Crystal & Symmetry & Case & Functional & Remark & Result & experiment \\
\hline
VIr3 on InGaAs2(001) & - & - & r2SCAN with HSE06 band edges & this method failed its lab check & n-type SBH -0.21 eV; p-type SBH 0.73 eV & - \\
CsMn2P2 & I4/mmm, tetragonal & - & r²SCAN & - & ρλ along the worst axis 211 ×10⁻¹⁶ Ω m² & - \\
Sm2NiGeRu2O12 & P312, trigonal & - & r2SCAN+rVV10 & - & stabilisation energy of spiral magnetic order with respect to the lowest-energy collinear order 1.1 meV per magnetic atom; spin-spiral rotation angle per unit length 509 ° per nm; spin-spiral period length 2π/q 7 angstrom; departure from collinearity between the closest mutually rotated neighbouring moments in the spiral 86 deg & - \\
NaBa4Ta3O12 & Im-3m & - & HSE06+BSE & - & EB of the lowest-lying direct exciton 0.777 eV; lowest dipole-allowed exciton energy 4.162 eV; index of refraction at 589 nm (excitons included) 2.203 & - \\
olivine magnesium orthogermanate & - & temp. 600 K & r²SCAN & - & phonon frequency below which 50% of the heat is carried 88 cm-1; phonon frequency below which 90% of the heat is carried 204 cm-1 & - \\
K6BrF5 & C2/m, monoclinic & - & r²SCAN & - & average electron effective mass 0.52 m_e & - \\
Al3B & R-3m, rhombohedral & - & r²SCAN & - & magnetic moment 0.0 μB/atom & - \\
BaAl4O7 & Pmn21 & K on Ba's site & HSE06 & further charges may be stable & transition level ε(0/-1) measured from the VBM 0.75 eV; transition level ε(0/-1) measured down from the CBM 5.31 eV & - \\
InB3P2Sb2 & P3m1 & - & WC & doubtful: it includes the strain energy of another functional's geometry & ΔEf 0.3 eV/atom & - \\
PdPt2Au & R-3m, rhombohedral & - & r²SCAN & - & interband ε2 averaged over 800–2500 nm 50 & - \\
Nb2RhPd & P4/mmm, tetragonal & - & r²SCAN & - & interband ε2 at 0.5 eV 45; interband ε2 at 0.75 eV 33; interband ε2 at 1 eV 32; interband ε2 at 1.25 eV 38; interband ε2 at 1.5 eV 46; interband ε2 at 2 eV 29 & - \\
V6O13 (hexavanadium tridecaoxide) & C2/m, monoclinic & - & r²SCAN & - & volume 11 Å³/atom & volume 11.49 Å³/atom (diffraction) \\
wurtzite zinc telluride & P6_3mc, hexagonal & electrons & PBEsol on HSE06 bands with spin–orbit coupling & - & highest phonon energy ħω_max 26 meV & - \\
SrCuGaF6 & C2, monoclinic & - & r²SCAN & - & B0 58 GPa & - \\
Mg3Ni2 & R-3, rhombohedral & - & r²SCAN & metallic, and in good metals electrons carry most of the heat & B/G 2.34; longitudinal wave velocity 5.20 km s⁻¹; transverse elastic wave velocity vt 2.71 km s⁻¹; average sound speed v_avg 3.04 km s⁻¹; TD 358 K; minimum lattice thermal conductivity κ_min 0.93 W/(m·K) & - \\
KLaTe2 & R-3m, rhombohedral & - & r2SCAN+rVV10 & - & electric field gradient Vzz at K -0.58 ×10²¹ V/m²; potassium electric field gradient (EFG) asymmetry parameter 0.00; unsigned quadrupole coupling constant (QCC) of K 0.849 MHz; highest K NQR frequency 0.424 MHz; electric field gradient Vzz at La 1.68 ×10²¹ V/m²; lanthanum electric field gradient (EFG) asymmetry parameter 0.00 & - \\